Computed values

| formula | space group | case | functional | remark | highest optical phonon frequency at Γ [cm⁻¹] | experimental value |
|---|---|---|---|---|---|---|
| YZn2Sn2 | P4/nmm | - | PET-OMat-S (machine-learned potential) | doubtful: it relaxed to a cell whose proportions differ from the given one's by over 8%; without LO-TO splitting | 227 | - |
| Mg₃Zn₃S₂Te₃Se | No. 8 | under uniaxial strain of +2% in the [010] direction, other dimensions fixed | r2SCAN | without LO-TO splitting | 322 | - |
| AuBiF4 | I41/amd | - | r2SCAN | without LO-TO splitting | 407 | - |
| carbon dioxide (CO₂) | No. 136 | at 4 gigapascals | HSE06+D3 | without LO-TO splitting | 2442 | CO2 (alpha-CO2 (cubic), Pa-3): highest zone-centre phonon = 2344 cm⁻¹ (film, 65 K, infrared transmission spectroscopy) |
| In4AlP3Sb2 | Imm2 | - | PBEsol | without LO-TO splitting | 356 | - |
| CaF2-type platinum dialuminide | - | - | r2SCAN | without LO-TO splitting | 298 | - |
| Ce₂MoO₆ | No. 121 | - | PET-OMat-S (machine-learned potential) | without LO-TO splitting | 768 | - |
| A15 Mo₃Ga | - | - | r2SCAN | without LO-TO splitting | 270 | - |
| ordered Sc₀.₄In₀.₂Al₀.₄N | No. 12 | under biaxial strain of +1% in the (001) plane | r2SCAN | without LO-TO splitting | 731 | - |
| CoFe₇ | No. 225 | - | r2SCAN | doubtful; without LO-TO splitting | 337 | - |
| PbSi₂Ge₃ | No. 156 | at the lattice parameters of SnSi₂Ge₃ | r2SCAN | without LO-TO splitting | 397 | - |
| Cu₂HgAl₂S₅ | No. 8 | - | MACE-MPA-0 (machine-learned potential) | without LO-TO splitting | 441 | - |